K2TlCrCl6 (space group P21/c) by HSE06 => maximum absolute local magnetic moment on Cr (atomic-sphere integration) 2.78 μ_B
LaTiSiO5 (space group C2/c) by r2SCAN+U => B/G ratio 2.85, longitudinal sound velocity 6.52 km s⁻¹, transverse acoustic velocity 3.18 km s⁻¹, mean sound velocity v_m 3.58 km s⁻¹, T_D 459 K, minimum lattice thermal conductivity 1.3 W/(m K)
trigonal Al2MoO9Sr3 (space group No. 164) by r2SCAN shifted to the HSE06 gap => ordinary refractive index at 589 nm 2.25, real part of the refractive index for E ∥ c at 589 nm 2.28
monoclinic BaO4 (space group No. 5) by r2SCAN => C46 -8.4 GPa
tetragonal Pt12VY3 (space group No. 123) by r2SCAN => average volume per atom 17 Å^3/atom
trigonal ordered Cd0.25Zn0.75Se0.75Te0.25 (space group No. 156), +1.5% [11-20] uniaxial strain, lateral dimensions fixed by r2SCAN => average nearest-neighbour interatomic distance 2.521 Å, shortest Cd–X distance (X in the first shell) 2.638 Å, longest Cd–X distance (X = first-shell neighbor) 2.750 Å
orthorhombic Mg2PtZn (space group No. 63) by r2SCAN => average Bader charge of Mg 1.56 e, average Bader charge of Pt -2.82 e, average Bader charge of Zn -0.31 e
rhombohedral KO3Pd2 (space group No. 166), 300 K by r2SCAN => ω at 50% κ_ph accumulation (100 nm grains) 98 cm⁻¹, ω at 90% κ_ph accumulation (100 nm grains) 279 cm⁻¹
CuAlTeS (space group Cc), Cu on Al's site, in the growth that favours it most by r2SCAN with HSE06 band edges (remark: further charges may be stable) => E_f(q = -2, E_F = E_VBM) 2.86 eV, E_f(q = -3, E_F = E_VBM) 5.89 eV
monoclinic MnO6Sr2W (space group No. 14), 600 K by r2SCAN+U => grain-interior phonon thermal conductivity parallel to a at 100 nm grain size 1.5 W/(m K), lattice thermal conductivity κ_L of an individual 100 nm crystallite along the b axis 1.4 W/(m K), lattice thermal conductivity along the c axis within a single 100 nm grain 1.6 W/(m K)
double perovskite IrLiO6Pr2 by HSE06 (remark: 4f moments left out) => maximum absolute local magnetic moment on Ir (atomic-sphere integration) 0.89 μ_B, maximum absolute local magnetic moment on O (atomic-sphere integration) 0.18 μ_B
rhombohedral BCl20Cs3Zr7 (space group No. 167) by r2SCAN+rVV10 => V_zz at the Cs nucleus -2.39 ×10²¹ V/m², quadrupole asymmetry parameter for cesium 0.78, Cs quadrupolar coupling magnitude 0.198 MHz, max. NQR freq. (Cs) 0.040 MHz, V_zz at the B nucleus 0.00 ×10²¹ V/m²
layered CrLiO2 by r2SCAN+U => hydrostatic pressure coefficient of the energy gap 6.3 meV/GPa, calculated V(dE_g/dV) -0.86 eV, calculated direct band gap deformation potential ∂E_g,dir/∂ln V -1.09 eV, logarithmic derivative of the magnetic moment with respect to volume 0.17, bulk modulus of elasticity 136 GPa [experimental value: bulk modulus = 161 GPa (powder, 300 K, synchrotron X-ray diffraction in a diamond anvil cell with neon)]
trigonal ordered AlAs0.5Sb0.5 (space group No. 156), biaxial ε_∥ = -1%, (0001) plane by PBE0 => calculated smallest direct gap 1.640 eV
monoclinic ZrO2 (space group P21/c), C on O's site next to Y on Zr's site by HSE06 => pairing energy ((C_O-Y_Zr) (q = +2) formed from C_O (q = +3) + Y_Zr (q = -1), positive if bound) 0.89 eV, pairing energy ((C_O-Y_Zr) (q = 0) formed from C_O (q = +1) + Y_Zr (q = -1), positive if bound) 0.46 eV, pairing energy ((C_O-Y_Zr) (q = -1) formed from C_O (q = 0) + Y_Zr (q = -1), positive if bound) 0.14 eV, pairing energy ((C_O-Y_Zr) (q = -3) formed from C_O (q = -2) + Y_Zr (q = -1), positive if bound) -0.78 eV
glassy Al0.5Si0.3Y0.2O1.65 by r2SCAN+rVV10 (remark: a learned potential made the glass) => specific mass 3.28 g/cm³
monoclinic Al3B4GdO12 (space group No. 5) by r2SCAN => effective valence band density of states (300 K) 1e+21 cm^-3, E(VB) − E(VB−1) in the spin channel of the valence-band maximum 0.00 eV, absolute energy difference between the majority- and minority-spin VBMs 0.02 eV
C6H4BrHgNO2 (space group C2/c) by r2SCAN+rVV10 => in-plane electron mass 1.0 mₑ, DOS effective mass m_d* of the conduction band 1.1 mₑ, effective DOS N_c (T = 300 K) 2.8e+19 cm^-3, energy separation to the next conduction band 0.02 eV, hole effective mass 6.2 mₑ, in-plane m_h* 4.7 mₑ
WN(10-10) deposited on TaN(11-20) [P-62m] by r2SCAN+rVV10 => shortest distance across the interface 2.01 Å
orthorhombic Ca5MoN5 (space group No. 57) by r2SCAN => average atomic basin volume of calcium from Bader analysis 13.5 Å³, average atomic basin volume of molybdenum from Bader analysis 12.4 Å³, average atomic basin volume of nitrogen from Bader analysis 18.1 Å³
scheelite-type BaO4W (space group No. 88), Cs_Ba center, 1-in-4 replacement by r2SCAN => substitutional energy 6.2 eV
tetragonal AlBeSe4Tl (space group No. 82) by LDA => average volume per atom 23 Å^3/atom
tetragonal Br2Cu3O4Sr2 (space group No. 139) by r2SCAN => E_f -1.7 eV per atom
orthorhombic RhZn6 (space group No. 65) by vdW-DF-cx => average volume per atom 15 Å^3/atom
monoclinic Cr3Mn3O16Sb2 (space group No. 8) by r2SCAN+U shifted to the HSE06 gap => RI at 589 nm (along b) 2.25, refractive index at 589 nm at 14° to the c axis 2.38, real part of the refractive index at 589 nm with the electric field 15° off the a axis 2.69
monoclinic DyK2PmSe4 (space group No. 10) by r2SCAN+rVV10 => average volume per atom 29 Å^3/atom
tetragonal AuFRaS (space group No. 129), lattice parameters set to RaAgSF values by HSE06 => average nearest-neighbour interatomic distance 2.710 Å, average nearest-neighbor distance at the 4-coordinate Au site 2.694 Å
triclinic As7Bi24PtS48 (space group No. 1) by r2SCAN+rVV10 => average volume per atom 26 Å^3/atom
monoclinic In16SnTi47 (space group No. 8) by r2SCAN => volumetric mass density 5.94 g/cm³, ΔE vs. competing phases 20 meV per atom, cohesive energy 4.28 eV per atom, DOS at the Fermi level 0.56 per eV per atom
tetragonal CuGa5Ti4 (space group No. 83) by r2SCAN => bulk modulus K 127 GPa
hexagonal Ba5Cl2O9Ru2 (space group No. 194) by r2SCAN => electron effective mass in the ab plane 2.5 mₑ
cubic Co4TiY (space group No. 216) by r2SCAN => mean local plus induced spin moment per Co atom 0.90 μ_B